Simulation summary

- ordered Li2CdSi0.5Ge0.5O4 [C2]: MACE-MPA-0+D3(BJ) (machine-learned potential) shear modulus (Hill average) 31.62 GPa, Young's modulus (Hill average) 83.77 GPa, highest zone-centre vibration of the computed cell 860.0 cm⁻¹, energy of mixing from Li2CdGeO4 and Li2CdSiO4 in the C2221 structure -0.042 meV/atom
- TaTiC2 [P4/mmm]: PET-OMAD-S (machine-learned potential) shear modulus (Hill average) 171.1 GPa, Young's modulus (Hill average) 424.0 GPa, highest zone-centre vibration of the computed cell 658.4 cm⁻¹, energy of mixing from TaC and TiC in the Fm-3m structure -78.03 meV/atom, Poisson's ratio (Hill average) 0.239, longitudinal speed of sound in a polycrystal 7.044 km/s
- K4H3Cl [Pm-3m]: DFT-PBEsol shear modulus (Hill average) 10.79 GPa, Young's modulus (Hill average) 26.66 GPa, highest zone-centre vibration of the computed cell 542.4 cm⁻¹, energy of mixing from KCl and KH in the Fm-3m structure 32.08 meV/atom, Poisson's ratio (Hill average) 0.236, longitudinal speed of sound in a polycrystal 4.413 km/s
- beta-cristobalite-type GeO2 [I-42d]: PET-OMAD-S (machine-learned potential) shear modulus (Hill average) 20.02 GPa, Young's modulus (Hill average) 47.94 GPa, elastic constant C11 59.43 GPa, elastic constant C12 -5.25 GPa, elastic constant C13 21.57 GPa, elastic constant C33 45.58 GPa; vs measured: GeO2 (amorphous): shear modulus = 18 GPa; GeO2 (amorphous, glass): Young's modulus = 43.3 GPa
- AuCuSn2 [P-3m1]: SevenNet-0 (machine-learned potential) shear modulus (Hill average) 14.55 GPa, Young's modulus (Hill average) 41.00 GPa, elastic constant C11 93.45 GPa, elastic constant C12 73.72 GPa, elastic constant C13 60.22 GPa, elastic constant C33 102.5 GPa
- IrRu3Si4 [Pm]: MACE-MPA-0 (machine-learned potential) shear modulus (Hill average) 119.2 GPa, Young's modulus (Hill average) 301.5 GPa
- cubic boron antimonide: PET-OMAD-S (machine-learned potential) shear modulus (Hill average) 70.95 GPa, Young's modulus (Hill average) 171.8 GPa, elastic constant C11 167.8 GPa, elastic constant C12 64.51 GPa, elastic constant C44 87.74 GPa, highest zone-centre vibration of the computed cell 627.7 cm⁻¹
- gallium arsenide: PET-OMAD-S (machine-learned potential) shear modulus (Hill average) 37.52 GPa, Young's modulus (Hill average) 94.08 GPa, elastic constant C11 97.14 GPa, elastic constant C12 46.93 GPa, elastic constant C44 49.12 GPa, Poisson's ratio (Hill average) 0.254; vs measured: shear modulus = 46.6 GPa, Young's modulus = 117 GPa, C11 = 118.1 GPa, C12 = 53.8 GPa (zincblende, 300 K, recommended value), C44 = 59.4 GPa (at room temperature, on a single crystal), Poisson's ratio = 0.29 (sphalerite)